We ran PBEsol+D3(BJ)+SOC on Si4GeC3 in P-43m and found that its density of states within about 0.2 eV of the Fermi level is 0.133 states/eV per atom. When La3Th3PaO13 in R-3 is calculated with DFT-r2SCAN, the shear modulus is 72 GPa and the Young's modulus is 187 GPa. When KZnAs in P-6m2 is calculated with r²SCAN and r²SCAN+rVV10, the largest Pockels coefficient is 2.88 pm/V, the largest n3r is 95.6 pm/V and the largest n3r over the permittivity along the field is 6.80 pm/V. When Y2RuZn2 in C2/m is calculated with DFT-r2SCAN, the permittivity at 633 nm (ε1) is -4.5 and the permittivity at 633 nm (ε2) is 19. When Pd8CuGa2 in Immm is calculated with DFT-r2SCAN, the absorption of a small sphere in water (400 to 700 nm) is 18 μm²/μm³ and the absorption of a small sphere in water (700 to 1350 nm) is 4.5 μm²/μm³. We ran DFT-r2SCAN on K2NaThF8 in Pmmm and found that its hole mass (along c) is 6.5 m_e, its hole mass (along a) is 6.6 m_e and its hole mass (along b) is 30 m_e. We ran DFT-r2SCAN on platinum monogermanide (PtGe) in P213 and found that its lowest optical phonon at the zone centre (negative if imaginary) is 34.71 cm⁻¹. When YTa2Ge2 in I4/mmm is calculated with DFT-r2SCAN, the bulk modulus is 139 GPa. When Pr2Rh3Si in R-3m is calculated with DFT-r2SCAN, the states at the Fermi level is 0.50 per eV per atom. We ran DFT-r2SCAN on PbSnO4 in Cmmm and found that its computed least direct gap is 0.24 eV. When ordered AgInTe1.5S0.5 in C2 is calculated with r²SCAN with spin–orbit coupling (remark: The undoped crystal's own electrons and holes change the coefficient by 10 μV/K or more up to 10¹⁸ per cm³ at 600 K and up to 10¹⁹ at 900 K, and the second set's often at heavier doping and lower temperature too. Those values, of which some even have their sign reversed, hang on the gap, and on giving electrons and holes the same relaxation time. r2SCAN usually makes a gap too narrow. HSE06 gives these bands a gap of 0.94 eV), the undoped Seebeck coefficient with scattering by density of states (300 K) is -876 μV/K, the undoped Seebeck coefficient with scattering by density of states (600 K) is -438 μV/K and the undoped Seebeck coefficient with scattering by density of states (900 K) is -284 μV/K. When ordered Cd0.75Zn0.25Te in I-42m is calculated with DFT-r2SCAN, the Frohlich mass (hole) is 0.48 m_e and the Frohlich mass (electron) is 0.097 m_e. When ScSn in Cmcm is calculated with DFT-r2SCAN, the interband ε2 (3 eV) is 16 and the interband ε2 (5 eV) is 11. We ran r²SCAN+U shifted to the HSE06 gap on In2UMoO8 in Cmmm and found that its computed onset above band gap is 0.20 eV, its onset of direct absorption at 10 per μm is 3.56 eV, its direct absorption at 589 nm is 1.2 per μm and its efficiency of an ideal solar cell 0.5 μm thick by direct absorption is 14.9 %. We ran r²SCAN+rVV10 on BaIn2As2 in P2/m and found that its energy above hull is 0.0 meV/atom, its cohesive energy is 3.54 eV/atom and its density is 5.81 g/cm³. When Co2N in Pnnm is calculated with DFT-r2SCAN, the rms displacement along one axis at 298 K (Co) is 0.075 Å and the rms displacement along one axis at 298 K (N) is 0.072 Å. We ran DFT-r2SCAN on Cu3NbSeS3 in R3m (remark: signs depend on the cell's orientation) and found that its Pockels coefficient (r33) is -0.76 pm/V, its Pockels coefficient (r13) is 0.71 pm/V, its Pockels coefficient (r51) is 0.64 pm/V and its Pockels coefficient (r22) is 0.45 pm/V. We ran r²SCAN+U on BiCrO4F in P21/c and found that its formation energy is -1.80 eV per atom. When RbNa2VS4 in I-42m is calculated with r²SCAN+rVV10, the field gradient Vzz (S) is 2.06 ×10²¹ V/m², the field gradient's asymmetry (S) is 0.28, the quadrupole coupling size (S) is 3.46 MHz and the highest NQR line (S) is 1.75 MHz. When palladium(II) selenite (PdSeO3) in P21/m is calculated with r²SCAN+rVV10, the percent change of axes for 1 percent of volume (a) is 0.39, the percent change of axes for 1 percent of volume (b) is -0.04 and the percent change of axes for 1 percent of volume (c) is 0.74. We ran DFT-r2SCAN on the (100) PrSF surface in P4/nmm (d_slab = 3.9 Å) and found that its largest spin moment on one atom is 1.871 μB. When Na2ZnSi3O8 in P21 is calculated with DFT-HSE06 (remark: without LO-TO splitting), the highest zone-center phonon frequency is 1101 cm⁻¹. When Co4RhPt3 in C2/m is calculated with r²SCAN with spin–orbit coupling, the magnetic anisotropy constant is 3.19 MJ/m³, the magnetic anisotropy energy is 0.52 meV per magnetic atom, the magnetic anisotropy field is 7.4 T, the magnetic hardness parameter is 1.86, the bound on the energy product is 231 kJ/m³ and the spin magnetisation is 1.08 T. We ran DFT-PBEsol on chromium dinitride (CrN2) in P-6m2 and found that its bulk modulus is 353 GPa. When CrN2 (P63/mmc) is measured, the bulk modulus is 286 GPa (in situ high-pressure X-ray diffraction). We ran DFT-r2SCAN on 193Ir Mössbauer spectroscopy of Rh3IrZn in C2/m and found that its isomer shift against Ir metal (Ir) is 0.56 mm/s. When Pd5PtAg2 in P2/m is calculated with optB86b-vdW+SOC, the density of states within about 0.2 eV of the Fermi level is 1.333 states/eV per atom. When Zr5AgSb3 in P63/mcm is calculated with DFT-r2SCAN, the vibrational free energy (50 K) is 26 meV/atom, the vibrational free energy (100 K) is 22 meV/atom, the vibrational free energy (200 K) is 1 meV/atom, the vibrational free energy (298 K) is -31 meV/atom, the vibrational free energy (600 K) is -174 meV/atom and the vibrational free energy (1000 K) is -423 meV/atom. We ran r²SCAN+U on ScGa2MoO6 in C2/c and found that its electrons per atom (filled shells, Sc 3d) is 1.2, its band centre from the valence band top (filled shells, Sc 3d) is -4.20 eV, its electrons per atom (filled shells, Ga 4s) is 0.5, its band centre from the valence band top (filled shells, Ga 4s) is -6.97 eV, its electrons per atom (filled shells, Ga 4p) is 0.7 and its band centre from the valence band top (filled shells, Ga 4p) is -4.87 eV. When Ti2VIn in P4/mmm is calculated with DFT-r2SCAN, the density is 6.24 g/cm³. When ordered Mg0.2Cd0.8S0.8Te0.2 in I-4m2 is calculated with MACE-MPA-0 (machine-learned potential), the elastic constant C44 is 22.43 GPa, the Poisson's ratio (Hill average) is 0.360, the longitudinal speed of sound in a polycrystal is 3.909 km/s, the transverse speed of sound in a polycrystal is 1.826 km/s and the elastic Debye temperature is 202.8 K. When GaZrSbO6 in P42nm (600 K) is calculated with DFT-r2SCAN, the lattice thermal conductivity (a) is 5.2 W/(m K), the lattice thermal conductivity (b) is 5.2 W/(m K) and the lattice thermal conductivity (c) is 5.6 W/(m K). We ran DFT-r2SCAN on La4O4S3 in Amm2 and found that its largest shear thickness coupling k2 is 7.5 %, its largest clamped film e31f is 0.74 C/m² and its largest harvesting figure is 3.1 GPa.